{"formula": "Ca4Se3SO12", "sg": "Pm", "xc": "GGA-PBE", "volume [A^3/atom]": 14.9}
{"formula": "AgBiP2S6", "sg": "R3", "experiment": "AgBiP2S6 (P-1): volume 21.67 Å³/atom (293 K, diffraction)", "xc": "HSE", "volume [A^3/atom]": 26.4}